Simulation summary

| formula | symmetry | system | functional | remark | result | experiment |
|---|---|---|---|---|---|---|
| cubic ThSe(100) on top of orthorhombic NiSi(111) | - | - | r2SCAN+rVV10 | - | work of separation 2.17 J/m²; shortest distance across 2.37 Å; contact potential -1.65 eV | - |
| silver tricyanomethanide | Ima2, orthorhombic | - | r2SCAN and r2SCAN+rVV10 | signs depend on the cell's orientation | ions' part of the Pockels coefficient (r23) 4.36 pm/V; ions' part of the Pockels coefficient (r33) -2.97 pm/V; ions' part of the Pockels coefficient (r13) 1.96 pm/V; ions' part of the Pockels coefficient (r42) 2.70 pm/V; ions' part of the Pockels coefficient (r51) 0.44 pm/V | - |
| tantalum pentoxide | Pmma, orthorhombic | hole carriers | r2SCAN + SOC | - | highest power factor over relaxation time (300 K) 7.0 ×10¹⁰ W/(m K² s); highest power factor over relaxation time (600 K) 19 ×10¹⁰ W/(m K² s); highest power factor over relaxation time (900 K) 32 ×10¹⁰ W/(m K² s) | - |
| CrLuO6Sr2 | C2/m, monoclinic | - | r2SCAN+U | - | nearest neighbours (Cr–O) 1.81 Å; nearest neighbours (Lu–O) 2.16 Å; nearest neighbours (Sr–O) 2.56 Å | - |
| monoclinic neodymium aluminum borate | C2/c, monoclinic | at a temperature of 600 K | r2SCAN | - | cubic forces at classical thermal displacements percent of harmonic 16; four phonon percent of heat carrying phonons scattering 11; tunnelling percent of conductivity 28 | - |
| Mn3Pt7 | C2/m | - | r2SCAN | - | shear modulus 85 GPa; Young's modulus 224 GPa | - |
| Ga6HfZn | P4/mmm, tetragonal | - | r2SCAN | - | permittivity at 633 nm (ε1) -28; permittivity at 633 nm (ε2) 43 | - |
| Al4CuIr3Y2 | P-4m2, tetragonal | - | r2SCAN | - | shear modulus 28.8 GPa; Young's modulus 80.8 GPa; Poisson ratio 0.40; density 8.72 g/cm³; hydrostatic bulk modulus 135 GPa; universal anisotropy index 1.0 | - |
| Mg4In3Ga2 | C2/m | - | r2SCAN | - | electrons per atom (filled shells, Ga 4p) 2.9; band centre from the Fermi level (filled shells, Ga 4p) -3.09 eV | - |
| Br3NaRb2 | C2/c, monoclinic | - | r2SCAN+rVV10 | - | hole mass (along c) 2.0 m_e; hole mass (normal to the bc plane) 6.1 m_e; hole mass (along b) 6.2 m_e | - |
| BaAg2BSe4 | I-42m | - | r2SCAN | - | absorption of a small sphere in water (400 to 700 nm) 3.4 μm²/μm³; absorption of a small sphere in water (700 to 1350 nm) 14 μm²/μm³ | - |
| SrMg2P2 | P-3m1 | holes | r2SCAN + SOC | - | Seebeck coefficient at 900 K (doping 1e+18 per cm³) 721 μV/K; Seebeck coefficient at 900 K (doping 1e+19 per cm³) 523 μV/K; Seebeck coefficient at 900 K (doping 1e+20 per cm³) 327 μV/K; Seebeck coefficient at 900 K (doping 1e+21 per cm³) 148 μV/K | - |
| La3YIn2Se3S3 | Cm | - | r2SCAN | - | lowest optical phonon at the zone centre (negative if imaginary) 27.59 cm⁻¹ | - |
| HfNi2Ti (010) surface | P2_1/m, monoclinic | 4.0 Å slab | r2SCAN | - | mean distance to the nearest neighbour 2.357 Å; distance between the film's outermost nuclei 1.890 Å; shortest distance between two atoms 2.297 Å | - |
| InPS4 | I-4, tetragonal | at a temperature of 300 K | r2SCAN | - | median free path (heat carriers) 43 nm; median speed (heat carriers) 2.0 km/s; median lifetime (heat carriers) 20 ps | - |
| Ca2TiO4 | Pnma | interstitial O | r2SCAN with HSE06 band edges | - | unpaired electrons (charge +1) 1; unpaired electrons (charge 0) 0.00; unpaired electrons (charge -1) 1; unpaired electrons (charge -2) 0.00 | - |
| Sr2Sb2O2S3 | C2/m | - | r2SCAN | - | lowest optical phonon at the zone centre (negative if imaginary) -71.72 cm⁻¹; mean electronic relative permittivity 7.853; long-wavelength refractive index (mean over directions) 2.802 | - |
| Au6Nb2Ta | R-3m, rhombohedral | P = 4 GPa | r2SCAN | - | volume 16.9 Å³ per atom | - |
| BaCaMgZn | F-43m, cubic | - | HSE06 | - | density of states within about 0.4 eV of the Fermi level 0.741 states/eV per atom | - |
| pyrite platinum diphosphide | - | - | PET-OMAD-S (machine-learned potential) | without LO-TO splitting | highest zone-center phonon 488 cm⁻¹ | - |
| C10H12Br8MnN6 | P-1, triclinic | - | r2SCAN+rVV10 | - | electrons per atom (filled shells, Mn 3d) 5.3; band centre from the valence band top (filled shells, Mn 3d) -2.04 eV; electrons per atom (filled shells, C 2p) 2.4; band centre from the valence band top (filled shells, C 2p) -6.09 eV; electrons per atom (filled shells, N 2p) 3.8; band centre from the valence band top (filled shells, N 2p) -6.62 eV | - |
| Ag4Y3 | I4/mmm, tetragonal | - | r2SCAN | - | nearest neighbours (Ag–Ag) 3.03 Å; nearest neighbours (Y–Ag) 3.05 Å | - |
| KPrS2 | R-3m, rhombohedral | (0001) in-plane biaxial strain of +1.6% | SevenNet-l3i5 (machine-learned potential) | - | volume 29.3 Å³ per atom | unstrained KPrS2 (R-3m): volume = 27.77 Å³/atom (302 K, diffraction) |
| CaO2Sr | R-3m, rhombohedral | negative charge carriers (e⁻) | HSE06 + SOC | - | Seebeck coefficient at 600 K (doping 1e+18 per cm³) -610 μV/K; Seebeck coefficient at 600 K (doping 1e+19 per cm³) -412 μV/K; Seebeck coefficient at 600 K (doping 1e+20 per cm³) -221 μV/K; Seebeck coefficient at 600 K (doping 1e+21 per cm³) -72 μV/K | - |